Computed values

When potassium tetrabromoplatinate (space group P4/mmm, tetragonal) (+2% (001) biaxial strain) is calculated with r2SCAN, the elastic strain energy is 2.265 meV/atom and the half-trace of the in-plane stress tensor (compression negative) is 0.547 GPa.
When an ultrathin sheet of Hf3S5Te (space group R3, rhombohedral) (2 layers thick) is calculated with PBE+D3(BJ), the hole effective mass m_h* harmonically averaged over directions is 0.252 m_0.
We ran G0W0@r2SCAN on Ba3SrTa2O9 (space group P6_3/m, hexagonal) (gap: G0W0, wavelength: 233, thickness: 500) and found that its calculated G0W0 band gap to which the spectrum is shifted is 6.40 eV.
We ran our DFT code (r2SCAN) on GaAs, doped with 10^17 cm⁻³ Ge, grown at 800 °C with anion share 0 (remark: an upper limit) and found that its log10 of the compensating charge concentration in cm⁻³ is 12.
When Mo2TeBr5 (space group C2/m, monoclinic) is calculated with r2SCAN+D4, the magnetic moment per atom is 0.0 μB per atom.
We ran PBE0@PBE on ordered Ga0.5Al0.5N (space group P4/mmm, tetragonal) (under uniaxial strain of +1.5% in the [110] direction, other dimensions fixed) and found that its calculated smallest valence-to-conduction band gap at the same k-point is 3.876 eV.
When the (100) surface of ZrOs (space group Pm-3m) is calculated with r2SCAN, the surface formation energy is 2.7 J/m².
When cooperite (platinum monosulfide) (6 GPa) is calculated with HSEsol, the calculated smallest valence-to-conduction band gap at the same k-point is 1.795 eV. In experiments on PtS (P42/mmc) at ambient pressure, the optical gap is 0.8 eV (300 K, direct).
When NbO2I (space group Pnma) is calculated with r2SCAN+D4, the lowest optic-mode frequency ω_opt,min is 15 1/cm, the ω_max(Γ) with LO–TO splitting is 851 1/cm, the total bandwidth of hyperbolic dispersion is 435 1/cm and the ω_min of the polar optical modes is 89 1/cm.
When a sheet of HfSe2 (space group P63/mmc) (3 layers) is calculated with PBE+D3(BJ), the cleavage energy is 0.4 J/m².
We ran HSE06 on ordered Sn0.5Ge0.5S (space group Pmn2_1, orthorhombic) and found that its calculated direct band gap is 1.80 eV.
We ran r2SCAN+U+rVV10 on Be2CrF6 (space group P21/c) (remark: the magnetic order is undecided) and found that its largest atom-resolved magnetic moment is 3.07 μB, its spontaneous magnetization is 0.42 T and its magnetic energy difference ΔE = E_other − E_FM (lowest-energy other order) is 0.0 meV per magnetic atom.
When Ge2SiO6 (space group Cmc2_1, orthorhombic) is calculated with r2SCAN+rVV10, the density is 4.64 g/cm³ and the energy of cohesion is 5.50 eV/atom.
We ran r2SCAN on iron germanide (space group C2/m, monoclinic) and found that its calculated bandgap is 0.0 eV. Experiment gives FeGe (hexagonal kagome (CoSn type), P6/mmm) a band gap of 0 eV (metallic, no gap).
We ran PBEsol on ordered K2Se0.25S0.75 (space group Pm-3m, cubic) and found that its m_e* is 0.34 m_0.
We ran r2SCAN on BaZn2As2 (space group P-3m1, trigonal) and found that its magnetic moment per atom is 0.0 μB per atom.
When B2 LuCd is calculated with PBEsol, the volume is 24 Å³/atom.
When 400-nm-thick C-containing Ga15In21N36 with a background doping of 1 × 10¹⁷ cm⁻³ is calculated with VASP (PBE+U), the trap energy measured from the top of the valence band is 0.6760 eV, the Voc is 0.974 V and the solar cell efficiency is 8.63 %.
We ran r2SCAN on YCo2Si2 (space group I4/mmm, tetragonal) (spin-unpolarized) and found that its volume is 14 Å³/atom.
We ran PET-OMat-S+D3(BJ) (machine-learned potential) on an ultrathin sheet of Ga3SeS2 (space group C2/m, monoclinic) (2 layers thick) and found that its cleavage energy is 0.3 J/m².
We ran r2SCAN+rVV10 on Pb3(CO3)2F2 (space group C2, monoclinic) and found that its lowest optical phonon frequency at Γ is 51 1/cm and its ω_max(Γ) with LO–TO splitting is 1520 1/cm.
When La4Rh3 (space group I-43d, cubic) is calculated with r2SCAN, the volume is 26 Å³/atom. When it is measured, the volume is 25.70 Å³/atom (diffraction).
When Co2NiBe2 (space group I4/mmm, tetragonal) (double counting: fixed, kelvin: 600) is calculated with PBEsol+DMFT at 600 K with a fixed double counting, paramagnetic, the gap in the paramagnetic DMFT spectral function is 0.0 eV, the DMFT quasiparticle mass enhancement m*/m_b is 1.8, the DMFT Sommerfeld coefficient per mole of formula units is 26.9 mJ/(mol K²), the largest long-lived local moment along one axis in paramagnetic DMFT is 0.5 μB and the maximum instantaneous local moment along a single axis (DMFT) is 1.46 μB.
We ran PBE on RbNaFe2O4 (space group P2_1, monoclinic) and found that its largest atom-resolved magnetic moment is 3.19 μB, its spontaneous magnetization is 0.00 T and its magnetic energy difference ΔE = E_other − E_FM (lowest-energy other order) is -684.6 meV per magnetic atom.